[HSE06 hybrid DFT] Br2Fe2O5Sr3 [No. 139]: sizes of the largest moments within atomic spheres (Fe) = 3.80 μB; vs expt.: ordered moment 4.07 μB (for Fe, 2 K, neutron powder diffraction)
[HSE06 hybrid DFT] IrLi7O6 [No. 146]: sizes of the largest moments within atomic spheres (Ir) = 0.90 μB, sizes of the largest moments within atomic spheres (O) = 0.17 μB
[HSE06 hybrid DFT] Ca2NbNiO6 [No. 11]: sizes of the largest moments within atomic spheres (Ni) = 1.14 μB, sizes of the largest moments within atomic spheres (O) = 0.24 μB
[HSE06 hybrid DFT] Co2InSnO6 [R3]: sizes of the largest moments within atomic spheres (Co) = 2.58 μB
[HSE06 hybrid DFT] CrGaO6Sb [No. 102]: sizes of the largest moments within atomic spheres (Cr) = 1.73 μB
[HSE06 hybrid DFT] CaCoF6K2 [No. 10]: sizes of the largest moments within atomic spheres (Co) = 2.64 μB
[HSE06 hybrid DFT] Cl6CsKV [No. 8]: sizes of the largest moments within atomic spheres (V) = 0.95 μB
[HSE06 hybrid DFT] NH4Ni(HCO2)Cl2 [No. 15]: sizes of the largest moments within atomic spheres (Ni) = 1.68 μB